Simulation summary

With DFT-HSE06, we obtain for La on Hf's site next to La on Hf's site in monoclinic HfO2 [P21/c] (remark: the host may rearrange around La_Hf–La_Hf(+1); a lower state of La_Hf–La_Hf(+1) may be missing) a total magnetic moment in charge state +1 of 1 Bohr magnetons. Calculations on NaLuCl4 [Pbcn] (at 300 K) with r²SCAN+rVV10 yield a lattice thermal conductivity κL of an individual 100 nm crystallite along the a axis of 0.62 W/m·K, a κL ∥ b (within one 100 nm grain) of 0.49 W/m·K and a lattice thermal conductivity κL of an individual 100 nm crystallite along the c axis of 0.81 W/m·K. With DFT-PBEsol, we obtain for B2 PdBe [Pm-3m] a square-wire resistivity ρ (w = 8 nm, T = 300 K) of 24.2 uOhm cm. With DFT-r2SCAN, we obtain for stannite Cu₂BeSnS₄ an implicit (volume expansion) part of the temperature derivative of the energy gap at 300 K of -0.04 meV/K, a lattice expansion contribution to the zero-point renormalization of the band gap of -17 meV and a thermal expansion contribution to the band gap renormalization at 300 K (including zero-point expansion) of -21 meV. Calculations on Pm-3m PrCd(110) on Pn-3m SiC2N4(110), fit 2 with r²SCAN+rVV10 yield a minimum atom–atom distance between film and substrate of 2.44 Å and an interfacial dipole energy of -0.528 eV. With DFT-r2SCAN, we obtain for Mn₂Ga₅ intermetallic [P4/mbm] an average volume per atom of 14.8 Å^3/atom. As measured, it has a volume of 15.19 Å³/atom (293 K, diffraction). Calculations on LaRhGe₂Si [I4mm] with DFT-r2SCAN yield a main component Vzz of the EFG tensor at Ge of 13.9 ×10²¹ V/m², a Ge quadrupolar asymmetry parameter ηQ of 0.10, an absolute value of the nuclear quadrupole coupling constant of germanium of 66.0 MHz, a highest ν_NQR(Ge) of 11.0 MHz, a main component Vzz of the EFG tensor at Si of -3.39 ×10²¹ V/m² and a Si quadrupolar asymmetry parameter ηQ of 0.00. Calculations on rubidium copper manganese chloride (RbCuMnCl₅) [C2/c] with DFT-HSE06 yield a computed minimum direct band gap of 1.32 eV.